- ThCr2Si2-type Fe2HoSi2(100) surface (No. 139), slab thickness = 3.9 Å: v2-sregTM calculated bandgap energy 0.0 eV
- Ni2MnHf2 (No. 71): LDA calculated bandgap energy 0.0 eV
- GaAl2In2P4As (No. 44): HSE06 calculated bandgap energy 2.0 eV
- TaVTiS6 (No. 156), with the lattice vectors of TiSnTaS6: HSE06+D3(BJ) calculated bandgap energy 0.0 eV
- Hf2Zr2C2SeS (P-6m2), 3 + 3 superlattice: PBEsol calculated bandgap energy 0.0 eV
- bixbyite In2O3: r²SCAN calculated bandgap energy 1.7 eV; vs measured: band gap = 2.61 eV
- EuNaFr2Br6 (No. 225): r2SCAN+rVV10 calculated bandgap energy 0.3 eV
- La6C2NCl3 (C2/m): r²SCAN calculated bandgap energy 0.0 eV
- Er2OsPt (Fm-3m): r²SCAN (remark: 4f levels left out) calculated bandgap energy 0.0 eV
- InTlSe2 (No. 160): PBEsol (remark: doubtful: the gap is so narrow that the bands may be crossed or inverted) calculated bandgap energy 0.1 eV; vs measured: InTlSe2 (I4/mcm): band gap = 1.18 eV (300 K, optical absorption edge)
- CaW2O7 (P21/c), no spin: r²SCAN calculated bandgap energy 3.5 eV
- CaMg2Cu2Si2 (R-3m): HSE06 calculated bandgap energy 0.0 eV
- VMg2BiO6 (No. 62): revPBE calculated bandgap energy 3.3 eV
- AlGaPSb (No. 24): r²SCAN calculated bandgap energy 0.8 eV
- GaIn2As3 (No. 119): HSE06 calculated bandgap energy 0.6 eV
- Mo5ZrGe2 (No. 115): r2SCAN+SOC calculated bandgap energy 0.0 eV